First-principles data

| formula | symmetry | system | method | remark | result | observed |
|---|---|---|---|---|---|---|
| KVP₂S₇ | C2 | - | r²SCAN | - | m*_h (8° off [101]) 5.3 m_e; m*_h (9° off [101̄]) 11 m_e; b-axis hole mass m_h,b 14 m_e | - |
| monoclinic Cu₂SnS₃(010) on top of cubic SrO(100) | - | - | r²SCAN+rVV10 | - | ideal work of separation 0.86 J/m²; smallest cross-interface atomic separation 2.00 Å; interface dipole Δ 1.82 eV | - |
| Ta₅Te₈ | C2/m | - | r²SCAN+rVV10 | - | saturation magnetisation μ_0M_s 0.048 T; spin polarization ratio at the Fermi level 57 % | - |
| A-type Eu2O3 | P-3m1 | - | GGA-PBEsol | - | mean atomic volume 14 A^3/atom | Eu2O3 (Ia-3): volume = 16.05 Å³/atom (diffraction) |
| HfWIn₄ | F4̄3m | - | PET-OMat-S (machine-learned potential) | - | lowest zone-center optical phonon frequency (negative if imaginary) -72.58 cm-1 | - |
| Ni(111)/monolayer ZrS₂ | - | - | r²SCAN+rVV10 | - | energy per unit area to separate the interface into unrelaxed slabs 1.633 J/m²; interlayer spacing at the contact 1.86 Å; work function Φ of the contact 4.981 eV; vacuum level shift on adding the 2D layer 0.222 eV | - |
| KSnS₃ | P1̄ | - | GGA-PBEsol | - | electron effective mass m* 0.64 m_e | - |
| Rb3KCu2F9 | P-3m1 | - | r²SCAN shifted to the HSE06 gap | - | photon energy hν at the 10 per micron onset of direct absorption 1.00 eV; ideal PCE at 0.5 μm absorber thickness (direct transitions only) 18.5 % | - |
| LaPtGa | Pnma | (101) surface plane, outermost layer LaPt, subsurface La | r²SCAN | - | directionally averaged tensile surface stress 1.1 N/m | - |
| ScOBr | Pmmn | - | r²SCAN+rVV10 shifted to the HSE06 gap | - | long-wavelength index of refraction 1.94; ε_inf 3.76; 589 nm refractive index 1.98; long-wavelength birefringence 0.164; birefringence Δn at 589 nm 0.186; Abbe number 30 | - |
| Cu2WO4 | P-1 | holes | r²SCAN + SOC | The undoped crystal's own electrons and holes change the coefficient by 10 μV/K or more up to 10¹⁹ per cm³ at 900 K, and the second set's often at heavier doping and lower temperature too. Those values, of which some even have their sign reversed, hang on the gap, and on giving electrons and holes the same relaxation time. r2SCAN usually makes a gap too narrow. HSE06 gives these bands a gap of 2.29 eV; The holes are so heavy that they may hop rather than move in bands, which the calculation assumes | Seebeck coefficient (1e+18 cm⁻³ doping, 600 K) 770 μV K⁻¹; Seebeck coefficient (1e+19 cm⁻³ doping, 600 K) 572 μV K⁻¹; Seebeck coefficient (1e+20 cm⁻³ doping, 600 K) 373 μV K⁻¹; Seebeck coefficient (1e+21 cm⁻³ doping, 600 K) 173 μV K⁻¹ | - |
| Na₂MgGeBr₆ | R3 | - | r²SCAN+rVV10 | - | mean atoms-in-molecules (AIM) charge on Na 0.87 e; mean atoms-in-molecules (AIM) charge on Mg 1.71 e; mean atoms-in-molecules (AIM) charge on Ge 1.04 e; mean atoms-in-molecules (AIM) charge on Br -0.75 e | - |
| HgTe | F4̄3m | (100) surface plane | r²SCAN+rVV10 | - | γ_surf 0.2 J/m² | - |
| Sc3MgPd12 | P4/mmm | - | r²SCAN | - | real permittivity ε′ at 633 nm 18; imaginary part of the dielectric function at 633 nm 20 | - |
| hexagonal Co(0001) on top of rhombohedral MnTiO₃(0001) | - | - | r²SCAN+rVV10 | - | smallest cross-interface atomic separation 2.61 Å; interface dipole Δ 1.10 eV | - |
| Hf₃ZrSn₂C₂ | P3m1 | - | r²SCAN | - | shear modulus 91.8 GPa; Young modulus 227 GPa; Poisson's ratio 0.24; ρ_calc 10.5 g/cc; inverse volume compressibility 144 GPa; universal anisotropy index A^U 0.09 | - |